{"formula": "KAg5S3 (P-62c, Z = 6, 296 K, diffraction)", "source": "experimental", "unit cell volume [Å³]": 1203}
{"formula": "Ru2FeSn (Fm-3m, 16 atoms per cell, 15 K, neutron powder diffraction)", "source": "experimental", "unit cell volume [Å³]": 236.7}
{"formula": "Ba2Pb (Pnma, Z = 4, diffraction)", "source": "experimental", "unit cell volume [Å³]": 522.8}
{"formula": "La2TiO5 (Pnma, 32 atoms per cell, diffraction)", "source": "experimental", "unit cell volume [Å³]": 495.2}
{"formula": "Sc2Cl2C (3R, R-3m, hexagonal axes, 15 atoms per cell)", "source": "experimental", "unit cell volume [Å³]": 271.9}
{"formula": "NdFe4P12 (Im-3, 34 atoms per cell, diffraction)", "source": "experimental", "unit cell volume [Å³]": 476.1}
{"formula": "Fe2Mo (MgZn2 type, P63/mmc, 12 atoms per cell, X-ray diffraction)", "source": "experimental", "unit cell volume [Å³]": 150.8}
{"formula": "LiH (Fm-3m, Z = 4, 298 K, X-ray diffraction)", "source": "experimental", "unit cell volume [Å³]": 68.07}